Computed values

Task: estimate the PBE+D3 result for rock-salt barium sulfide [Fm$\bar{3}$m].
Answer: V/N 32.8 Å^3/atom
Measurements on it find a volume of 32.58 Å³/atom (diffraction).

Task: estimate the r²SCAN+rVV10 result for Th$_5$Sb$_4$ [P6$_3$/mcm].
Answer: V/N 29.1 Å^3/atom

Q: What does SevenNet-l3i5 (machine-learned potential) give for HfPtSi [F$\bar{4}$3m]?
A: The lowest zone-centre optic mode frequency (negative when imaginary) is 174.0 1/cm.

Q: What does DFT (r2SCAN) give for BaMoAl$_4$Ge$_2$ [P4/mmm]?
A: The largest local moment is 0.89 μ_B, the μ_0M_s is 0.00 T, the magnitude of the spin polarisation P at the Fermi energy is 0.0 % and the energy change from FM to the most stable non-FM ordering is -13.2 meV per magnetic atom.